Simulation summary

Rb2K2RhO4 in C2/m was studied in r2SCAN, where its splitting between the top valence band and the next same-spin band equals 0.18 eV.
Within r2SCAN, URuSb in P-62m is found to have a formation energy from the elements of -0.51 eV/atom.
Experimentally, K4Nb6O17 (Pna21) has a volume of 15.55 Å³/atom (diffraction). Within rev-vdW-DF2, K$_{4}$Nb$_{6}$O$_{17}$ in #33 is found to have a volume of 15.6 Å3/atom.
A Se vacancy ($\mathrm{V_{Se}}$) in HgIn$_{4}$As$_{4}$Se in #160 (under the most favorable growth conditions for the defect) was studied in r2SCAN+rVV10 with HSE06 band edges (remark: further charges may be stable), where its charge-state +2 formation energy (E$_{F}$ at the VB maximum) equals 0.90 eV and its charge-state 0 formation energy (E$_{F}$ at the VB maximum) equals 1.18 eV.
Within r2SCAN, Ba$_{4}$Re$_{6}$O$_{19}$ in #197 is found to have a DOS(E$_{F}$) (with SOC) of 0.29 per eV per atom.
CaLaNi$_{2}$ in #160 was studied in r2SCAN+rVV10, where its Ca 3d projected DOS at the Fermi level (states/eV per Ca atom) equals 0.31, its La 5d projected DOS at the Fermi level (states/eV per La atom) equals 0.62, its La 4f projected DOS at the Fermi level (states/eV per La atom) equals 0.047 and its Ni 3d projected DOS at the Fermi level (states/eV per Ni atom) equals 0.67.
Nb$_{2}$O$_{3}$ in #148 (at 300 kelvin) was studied in r2SCAN, where its lattice heat conductivity equals 13 W/m·K, its isotopically pure lattice thermal conductivity equals 13 W/m·K, its lattice thermal conductivity of a polycrystal with 100 nm grains equals 6.2 W/m·K, its phonon thermal diffusivity D$_{ph}$ equals 5.5 mm²/s, its isochoric volumetric heat capacity equals 2.35 MJ/(m³ K) and its anharmonic phonon linewidth as a percentage of phonon frequency (weighted by heat capacity) equals 0.83.
Fe$_{2}$V$_{2}$O$_{7}$ in #12 was studied in HSE06, where its calculated direct gap E$_{g}$^dir equals 1.39 eV.
Within r2SCAN with spin–orbit coupling, YFe$_{2}$B$_{2}$ in #139 is found to have a μ$_{orb}$ of Y (spins ∥ c) of -0.001 μB, a μ$_{orb}$ of Fe (spins ∥ c) of 0.039 μB and a Fe orbital moment for magnetization along the a axis of 0.041 μB.
Within HSE06, PtAg$_{3}$ in #221 (+1% isotropic strain within the (111) plane) is found to have a volume of 17.0 Å3/atom.
C$_{20}$H$_{11}$F$_{2}$NO$_{2}$ in #2 was studied in r2SCAN+rVV10, where its average Bader volume of C equals 9.9 Å³, its average Bader volume of H equals 6.6 Å³, its average Bader volume of O equals 15.6 Å³, its average Bader volume of N equals 15.7 Å³ and its average Bader volume of F equals 15.8 Å³.
GeAsSe in #52 was studied in r2SCAN and r2SCAN+rVV10, where its largest ω$_{LO}$ among the polar modes equals 323 cm-1.